## alpha-Mg₃Sb₂
DFT-PBEsol results
mean atomic volume: 26 Å³ per atom
lab value: volume 26.18 Å³/atom (diffraction)